DFT results

amorphous Ge15Te46Se39
functional: r2SCAN+rVV10
remark: a learned potential made the glass; this method failed its lab check; its conductivities tend to be low
Allen-Feldman thermal conductivity (100 K): 0.119 W/(m K)
Allen-Feldman thermal conductivity (150 K): 0.123 W/(m K)
Allen-Feldman thermal conductivity (200 K): 0.125 W/(m K)
Allen-Feldman thermal conductivity (250 K): 0.126 W/(m K)
Allen-Feldman thermal conductivity (400 K): 0.127 W/(m K)
Allen-Feldman thermal conductivity (500 K): 0.127 W/(m K)

a-Pr0.6Mg0.4O1.3/GaN interface
functional: r2SCAN with hybrid band edges
remark: a learned potential made the glass; this method failed a lab check: barrier for electrons; 4f levels left out
electron barrier: 1.223 eV

orthorhombic In3ZrMg2 (Cmmm)
functional: DFT-r2SCAN
work of adhesion to MgO(001) by r2SCAN: 0.53 J/m²
energy of the interface with MgO(001) by r2SCAN: 1.39 J/m²
wetting ratio with MgO(001) by r2SCAN: 0.32

tetragonal GeSi2 (I-4m2)
functional: M11
calculated smallest direct gap: 5.170 eV

tetragonal Bi2PtFeHf2 (I-42d)
functional: DFT-r2SCAN
electron density of states mass: 0.12 m_e
effective density of conduction states at 300 K: 1e+18 per cm³
distance to the next conduction band: 0.74 eV
hole mass: 1.8 m_e
hole density of states mass: 5.1 m_e
effective density of valence states at 300 K: 2.9e+20 per cm³

rhombohedral CuAuBa2 (R3m), ε_[1-100] = +2.4%, uniaxial
functional: DFT-PBEsol
lowest optical phonon at the zone centre (negative if imaginary): 45.74 cm⁻¹

tetragonal Al2BaTe4 (I422)
functional: r2SCAN+rVV10
electron effective mass: 0.33 m_e

triclinic SnSb2Se5 (P1)
functional: r2SCAN+rVV10
electron effective mass: 0.84 m_e

hexagonal GaRhTi (P63/mmc)
functional: DFT-r2SCAN
density: 8.419 g/cm³
mean distance to the nearest neighbour: 2.558 Å
lattice constant a: 4.377 Å
lattice constant c: 5.242 Å
mean distance from the Ga site to its 11 nearest neighbours: 2.719 Å

triclinic Ca3SiO4Br2 (P-1), free holes
functional: r2SCAN+SOC
highest power factor over relaxation time (300 K): 9.6 ×10¹⁰ W/(m K² s)
highest power factor over relaxation time (600 K): 14 ×10¹⁰ W/(m K² s)
highest power factor over relaxation time (900 K): 15 ×10¹⁰ W/(m K² s)

trigonal Pt3NbS3Se5 (P3m1), ε_[0001] = +2.25%, uniaxial
functional: HSE06+D3(BJ)
calculated band gap: 0.00 eV

orthorhombic Sc2Se (Cmcm)
functional: DFT-r2SCAN
reflectance (450 nm): 31 %
reflectance (550 nm): 42 %
reflectance (633 nm): 44 %
reflectance (650 nm): 44 %

orthorhombic AlBi3O6 (Cmc21)
functional: DFT-r2SCAN
refractive indices for light polarised (along a): 2.385
refractive indices for light polarised (along b): 2.344
refractive indices for light polarised (along c): 2.345

cubic cesium sodium bismuth chloride (Cs2NaBiCl6) (Fm-3m), (110) face
functional: r2SCAN+rVV10
surface ionization energy: 6.67 eV

orthoferrite ytterbium ferrite (Pnma)
functional: BLYP
volume: 11.6 Å³/atom
experiment: volume 11.01 Å³/atom (diffraction)

triclinic C13H10BrClN2PdS (P-1)
functional: r2SCAN+rVV10 shifted to the HSE06 gap
refractive index at 589 nm (at 25° from a): 1.72
refractive index at 589 nm (at 23° from b): 2.33
refractive index at 589 nm (at 40° from c): 3.06

orthorhombic BiSnLa2 (Cmcm)
functional: r2SCAN+rVV10
calculated band gap with spin-orbit coupling: 0.00 eV

orthorhombic silicon diselenide
functional: r2SCAN+rVV10
shear modulus: 6.7 GPa
Young's modulus: 17.4 GPa
Poisson ratio: 0.31
density: 3.68 g/cm³
hydrostatic bulk modulus: 11.8 GPa
universal anisotropy index: 22
experiment: density 3.65 g/cm³

rhombohedral RuSr3NaO6 (R-3c)
functional: r2SCAN+SOC
orbital moments (spins along c, O): 0.003 μB
orbital moments (spins along a, O): 0.003 μB

orthorhombic InLa2SbO7 (Imma), 300 K
functional: DFT-r2SCAN
lattice thermal conductivity (a): 4.1 W/(m K)
lattice thermal conductivity (b): 5.2 W/(m K)
lattice thermal conductivity (c): 4.7 W/(m K)

monoclinic InLaGeS4 (P21), conduction electrons
functional: r2SCAN+SOC
highest power factor over relaxation time (300 K): 10 ×10¹⁰ W/(m K² s)
highest power factor over relaxation time (600 K): 18 ×10¹⁰ W/(m K² s)
highest power factor over relaxation time (900 K): 22 ×10¹⁰ W/(m K² s)

cubic In6PtGe2O9 (Fm-3m), O monovacancy (V_O), 4b site (0.5, 0.5, 0.5), under growth conditions most favorable to the defect
functional: r2SCAN with HSE06 band edges
remark: further charges may be stable
formation energy with Fermi level at valence band top (charge +2): -2.03 eV
formation energy with Fermi level at valence band top (charge +1): -0.36 eV
formation energy with Fermi level at valence band top (charge 0): 1.62 eV

TlClO3 (R3m)
functional: DFT-r2SCAN
mean on site force constant (Tl): 24 N/m
mean on site force constant (Cl): 762 N/m
mean on site force constant (O): 252 N/m

Pn-3m Ag2O(110) on R-3m CaCN2(11-20)
functional: r2SCAN+rVV10 with HSE06 band edges
valence offset (film less substrate): 0.606 eV
conduction offset (film less substrate): -3.22 eV

orthorhombic Ag2CsCl3 (Immm)
functional: r2SCAN+rVV10 shifted to the HSE06 gap
onset of direct absorption at 1 per μm: 3.80 eV
calculated onset above band gap: 0.78 eV
onset of direct absorption at 10 per μm: 5.13 eV
direct absorption at 589 nm: 0.00 per μm
efficiency of an ideal solar cell 0.5 μm thick by direct absorption: 0.2 %

SnGe3O8 (Immm), Al on Sn's site
functional: DD-RSH-CAM
remark: further charges may be stable
transition level above valence band (0/-1): 1.87 eV
transition level below conduction band (0/-1): 2.80 eV

hexagonal lithium niobite (LiNbO2) (P63/mmc), -3% strain along [11-20], no Poisson relaxation
functional: GW (G₀W₀@HSE06)
calculated band gap: 2.61 eV

double perovskite ReBa2LiO6
functional: DFT-HSE06
electronic permittivity: 4.09
refractive index: 2.02
birefringence: 0.000
reflectance below the gap: 0.115
electronic polarisability: 16.2 Å³ per formula unit

orthorhombic CuSm2CsS4 (Cmcm)
functional: DFT-HSE06
remark: 4f levels left out
calculated least direct gap: 1.89 eV

monoclinic RbCsSb2Se4 (C2)
functional: r2SCAN+rVV10
electron mass (at 2° from the normal to the ab plane): 2.9 m_e
electron mass (across that direction): 0.47 m_e

monoclinic MgCa5S6 (C2/m), 300 K
functional: DFT-r2SCAN
lattice thermal conductivity: 8.4 W/(m K)
isotopically pure lattice thermal conductivity: 8.5 W/(m K)
lattice thermal conductivity in 100 nm grains: 5.5 W/(m K)
lattice thermal diffusivity: 4.9 mm²/s
isochoric heat capacity: 1.72 MJ/(m³ K)
heat capacity weighted anharmonic linewidth percent of frequency: 1.4

orthorhombic CrBeCs2S4 (Fddd), 300 K
functional: r2SCAN+rVV10
lattice thermal conductivity (a): 2.6 W/(m K)
lattice thermal conductivity (b): 0.81 W/(m K)
lattice thermal conductivity (c): 0.51 W/(m K)